DFT results

orthorhombic CaSc₂S₄ (Pnma) / a hybrid's calculation of manganese's light (HSE06 ΔSCF on r2SCAN+U's structure, scaled to measurement) / Mn²⁺ emission energy: 2.05 eV
triclinic C₁₃H₈CuN₄O₆ (P-1) / HSE06 hybrid DFT / largest sphere-integrated Cu moment magnitude: 0.75 Bohr magnetons
orthorhombic RbGdMnTe₃ (Cmcm) / r2SCAN+rVV10 / electric field gradient Vzz at Rb: -0.36 ×10²¹ V/m² / rubidium electric field gradient (EFG) asymmetry parameter: 0.81 / Rb quadrupolar coupling constant CQ (absolute value): 1.17 MHz / maximum rubidium nuclear quadrupole resonance (NQR) frequency: 0.645 MHz / electric field gradient Vzz at Gd: 5.49 ×10²¹ V/m² / gadolinium electric field gradient (EFG) asymmetry parameter: 0.06
monoclinic Cs₂Sr₂IrO₆ (C2/m) / HSE06 hybrid DFT / calculated minimum direct energy gap: 2.34 eV
trigonal SrGaSiH (P3m1), +1.2% (10-10) biaxial strain / HSE06 hybrid DFT / effective mass of electrons: 0.27 m_e
(13-1) monoclinic HfTi₂N surface (C2/m) / the study of adsorption in HSE06 (starting from r2SCAN's structures) / energy of hydrogen adsorption with the Heyd–Scuseria–Ernzerhof (HSE06) functional: -1.56 eV / energy of nitrogen adsorption with the Heyd–Scuseria–Ernzerhof (HSE06) functional: -4.44 eV / E_ads(H) − E_ads(N) (HSE06): 2.879 eV
substitutional In at the SiO₂/Si(001) interface, Si site, abrupt interface model, sheet concentration of 1.69×10¹⁴ atoms/cm² / r2SCAN meta-GGA (remark: includes band bending; an idealized interface; this method failed its lab check) / upward shift of the SiO₂ band edges relative to silicon caused by the dopant: 0.16 eV
Pt3Si (Pnma), dilute Sb solute / r2SCAN meta-GGA (remark: it replaces Si; with a chemical potential of -2.41 eV for the replaced atom) / solution enthalpy referenced to the pure solute element: -0.33 eV
MgV4O10·4H2O (P-1) / r2SCAN+U / hole effective mass mh* at 3° from the b* axis: 2.4 m_e / hole effective mass at 3 degrees from the crystallographic a direction: 3.4 m_e
rhombohedral BaTi₄S₈ (R-3m) / r2SCAN meta-GGA / magnetic moment: 0.04 Bohr magnetons per atom
V6Mn5Ir (Immm) / r2SCAN meta-GGA / G-modulus: 87.1 GPa / Young's modulus: 208 GPa / Poisson's ratio ν: 0.19 / density: 7.89 g/cm3 / bulk modulus: 113 GPa / universal anisotropic index: 0.06
hexagonal NbSn₂ (P6₂22) / r2SCAN meta-GGA / 4d-projected electron count per Nb site in the occupied bands: 4.5 / niobium 4d band centre (filled states only, Fermi level at zero): -2.08 eV / 5s-projected electron count per Sn site in the occupied bands: 1.3 / tin 5s band centre (filled states only, Fermi level at zero): -7.74 eV / 5p-projected electron count per Sn site in the occupied bands: 2.6 / tin 5p band centre (filled states only, Fermi level at zero): -3.77 eV
tetragonal Ta₄CuSi (I422) / r2SCAN meta-GGA / Cu quadrupolar coupling constant CQ (absolute value): 16.4 MHz / maximum copper nuclear quadrupole resonance (NQR) frequency: 8.21 MHz / electric field gradient Vzz at Si: 2.21 ×10²¹ V/m² / silicon electric field gradient (EFG) asymmetry parameter: 0.00
CdSb-type ZnAs, -1.6% strain applied along the [010] axis / DFT (PBEsol) / softest optical mode frequency at q = 0 (negative if unstable): 49.09 cm⁻¹ / lattice thermal conductivity at 300 K, averaged over x, y and z: 2.782 W/m-K / isotropic average of the lattice thermal conductivity tensor at 300 K in the absence of isotopic disorder: 2.793 W/m-K; vs observed: unstrained ZnAs (Pbca): thermal conductivity = 2 W/(m K) (295 K, total conductivity measured at 2-400 K)
tetragonal RbK₃Na₄S₄ (I4mm) / r2SCAN meta-GGA / softest optical mode frequency at q = 0 (negative if unstable): 71.69 cm⁻¹ / ⟨ε∞⟩: 3.259 / direction-averaged n(0): 1.805 / birefringence (ne − no): 0.007
CsK2IrH6 (Fm-3m) / r2SCAN meta-GGA / calculated electronic band gap: 3.91 eV